[DFT-PBEsol] spinel Mg2SiO4, +2.4% uniaxial deformation along [001] (remark: without LO-TO splitting): maximum zone-center phonon frequency (no LO-TO splitting) = 801 cm-1 [measured: unstrained Mg2SiO4 (Fd-3m): highest zone-centre phonon 834 cm⁻¹ (Raman)]
[rigid-ion Morse (force field)] cuprite (Cu2O), +0.5% equibiaxial strain in (001): atomic volume = 13 A^3/atom [measured: unstrained Cu2O (Pn-3m): volume 12.96 Å³/atom (diffraction)]
[PBE0] tetragonal Al2InScN4 (space group P4mm, no. 99) (remark: doubtful: the step to a band edge, which was taken from another method's bands, may not hold here): theoretical energy gap = 2.4 eV
[DFT-PBEsol] cubic InPd2Hf (space group Fm-3m, no. 225): bulk elastic modulus = 165 GPa
[r2SCAN+U] RbFe2F6 (space group Imma): maximum on-site magnetic moment = 4.06 μB, saturation magnetisation μ_0M_s = 0.00 T, lowest energy among non-FM spin configurations, referenced to FM = -40 meV per magnetic atom
[DFT-PBEsol] tetragonal Ni2CaSi2 (space group I4/mmm, no. 139): ΔH_f = -0.7 eV/atom
[DFT-r2SCAN] trigonal Cd2MgAs2 (space group P-3m1, no. 164): m*_e along the lightest axis = 0.16 mₑ, electron effective mass in the heaviest direction = 0.18 mₑ, conduction-band density of states effective mass = 0.41 mₑ, CB to CB+1 separation ΔE at the CBM k-point = 1.14 eV, minimum energy separation to the next conduction band for states near the CBM = 1.06 eV, hole effective mass in the lightest direction = 0.38 mₑ
[DFT-r2SCAN] tetragonal CuBiOTe (space group P4/nmm, no. 129): ρ = 8.84 g/cm3, decomposition energy (negative if stable) = 19 meV per atom, cohesive energy (E_coh) = 3.42 eV/atom
[r2SCAN+U] monoclinic CoSiO3 (space group P2_1, no. 4): atomic volume = 13 A^3/atom [measured: CoSiO3 (Pbca): volume 10.62 Å³/atom (diffraction)]
[PET-OMat-S (machine-learned potential)] trigonal AlCuAg (space group P3m1, no. 156): ΔH_f = 0.0 eV/atom
[r2SCAN+rVV10] shandite (Pb2Ni3S2): ρ = 8.92 g/cm3, decomposition energy (negative if stable) = -3 meV per atom, cohesive energy (E_coh) = 4.26 eV/atom, density of states at the Fermi energy = 0.48 per eV per atom [measured: density 8.867 g/cm³ (shandite, β, 298 K, X-ray density)]
[anisotropic Eliashberg theory in PBEsol] TaAs2S2 (space group R3m): superconducting transition temperature from anisotropic Eliashberg theory = 8.0 K